r2SCAN+U gives monoclinic silver chromium fluoride (AgCrF4) (P21/c) a bulk modulus of 61 GPa. r²SCAN predicts that tetragonal Mg-Nb-Pd compound Mg2NbPd9 (P4/mmm) has an electrons per atom (filled shells, Nb 4d) of 4.0, a band centre from the Fermi level (filled shells, Nb 4d) of -3.21 eV, an electrons per atom (filled shells, Pd 4d) of 9.4 and a band centre from the Fermi level (filled shells, Pd 4d) of -2.75 eV. an estimate of Ce³⁺'s light (PBEsol ΔSCF and a learned potential's force constants) gives Cs2LuYSi2S8 (P1) an estimated Stokes shift of Ce³⁺ of 0.29 eV and an estimated width of each of Ce³⁺'s two emission bands at 300 K of 214 meV. DFT-LDA predicts that Nowotny–Juza LiZnP has a formation energy of -0.59 eV per atom. r²SCAN predicts that Al2PuCmO6 (Cm) has a formation energy of -3.45 eV per atom. r²SCAN predicts that tetragonal scandium ruthenium tin carbide (Sc2RuSnC) (P4/mmm) has a states at the Fermi level of 0.51 per eV per atom. r2SCAN+rVV10 gives monoclinic C14H18BrNOS (P21) a hole mass (along b) of 2.9 m_e. r²SCAN predicts that tetragonal barium niobium oxide (BaNb4O6) (P4/mmm) (at T = 600 K) has a cubic forces at classical thermal displacements percent of harmonic of 20, a four phonon percent of heat carrying phonons scattering of 16 and a tunnelling percent of conductivity of 5. HSE predicts that BaSrI2Cl2 (R3m) has a formation energy of -2.29 eV per atom. r2SCAN+rVV10 gives orthorhombic barium gallium telluride (BaGa2Te4) (Cccm) (at T = 300 K) a frequency below which heat is carried in 100 nm grains (50%) of 37 cm-1 and a frequency below which heat is carried in 100 nm grains (90%) of 98 cm-1. r²SCAN gives La3Al11 (Immm) an elastic constant (C11) of 137 GPa, an elastic constant (C12) of 45.3 GPa, an elastic constant (C13) of 46.4 GPa, an elastic constant (C22) of 125 GPa, an elastic constant (C23) of 46.6 GPa and an elastic constant (C33) of 125 GPa. r²SCAN gives rhombohedral yttrium bismuth phosphide (Y5BiP4) (R-3m) a resistivity times mean free path along worst axis of 607 ×10⁻¹⁶ Ω m². r²SCAN predicts that Ga2Sn (P63/mmc) has a permittivity at 633 nm (ε1) of -59 and a permittivity at 633 nm (ε2) of 17. r2SCAN+rVV10 predicts that Sn2SF2 (C2/m) has an elastic constant (C44) of 12.2 GPa, an elastic constant (C55) of 21.9 GPa, an elastic constant (C66) of 12.9 GPa, an elastic constant (C15) of -8.9 GPa, an elastic constant (C25) of -2.2 GPa and an elastic constant (C35) of -3.7 GPa. r²SCAN gives orthorhombic Pd-Zn compound Pd3Zn5 (Cmmm) a mean Bader charge (Pd) of -0.55 e and a mean Bader charge (Zn) of 0.33 e. DFT-LDA gives orthorhombic strontium cobalt boride (SrCo2B2) (Fddd) a density of states within about 0.2 eV of the Fermi level of 0.283 states/eV per atom.